DFT results

Ti₂ZnN MAX phase, +2% biaxial strain in the (0001) plane | PBEsol+DMFT | Sommerfeld constant 5.092 mJ/(mol K²)
TiCo3Al2 (P4/mmm), (110) surface, 4.1 Å film | PBEsol+DMFT | Sommerfeld constant 22.644 mJ/(mol K²)
Ca2PdPt5Al4 (Cmmm) | PBEsol+DMFT | Sommerfeld constant 5.40 mJ/(mol K²)
TiNiAl₂ (P4/mmm) | PBEsol+DMFT | Sommerfeld constant 6.672 mJ/(mol K²)
LaScPd₂Ga₂ (P-3m1) | PBEsol+DMFT | Sommerfeld constant 11.562 mJ/(mol K²)
NiTi (P31m) | PBEsol+DMFT | Sommerfeld constant 7.596 mJ/(mol K²)
TaIrRhZn (I-4m2), -0.75% uniaxial strain along [001] | PBEsol+DMFT | Sommerfeld constant 2.632 mJ/(mol K²)
SrFe₂Se₄ (I4/m), +2.4% biaxial strain in the (001) plane | PBEsol+DMFT | Sommerfeld constant 33.775 mJ/(mol K²)
HfV₂P (Cmcm) | PBEsol+DMFT | Sommerfeld constant 5.840 mJ/(mol K²)
NbSe (niobium monoselenide) (P6₃/mmc) | PBEsol+DMFT | Sommerfeld constant 4.542 mJ/(mol K²)
Fe₆BSiGe (P-6) | PBEsol+DMFT | Sommerfeld constant 221.04 mJ/(mol K²)
CoAl3 (P63/mmc), (0001) surface, 3.7 Å film | PBEsol+DMFT | Sommerfeld constant 13.112 mJ/(mol K²)
TiRhCu₂Al₈ (P422) | PBEsol+DMFT | Sommerfeld constant 17.45 mJ/(mol K²)
Mo₃Rh₂Cu₃ (R32) | PBEsol+DMFT | Sommerfeld constant 22.328 mJ/(mol K²)
Pt₃Ni (P6₃/mmc), at 8 GPa | PBEsol+DMFT | Sommerfeld constant 21.428 mJ/(mol K²)
IrNi (Pm-3m) | PBEsol+DMFT | Sommerfeld constant 5.564 mJ/(mol K²)
Zr₃TiTa₄Si₄ (I4mm) | PBEsol+DMFT | Sommerfeld constant 17.68 mJ/(mol K²)
NbS₂ (niobium disulphide) (P-6m2) | PBEsol+DMFT | Sommerfeld constant 7.803 mJ/(mol K²) [experiment: NbS2 (P63/mmc): Sommerfeld coefficient 18.39 mJ/(mol K²) (below 10 K, from the heat capacity, on a polycrystal)]
CaIrRuGe2 (I-4m2) | PBEsol+DMFT | Sommerfeld constant 6.515 mJ/(mol K²)
Ti2VSi2Ge (Cmmm) | PBEsol+DMFT | Sommerfeld constant 10.014 mJ/(mol K²)
CoIr₆Al (P4/mmm), on the lattice of CoCu6Al | PBEsol+DMFT | Sommerfeld constant 13.344 mJ/(mol K²)
Sr₃ZrTiRuO₉ (Amm2) | PBEsol+DMFT | Sommerfeld constant 67.76 mJ/(mol K²)
TiNb₃CN₃ (Pm-3m) | PBEsol+DMFT | Sommerfeld constant 9.520 mJ/(mol K²)
CoAuSn (I4/mmm) | PBEsol+DMFT | Sommerfeld constant 9.216 mJ/(mol K²)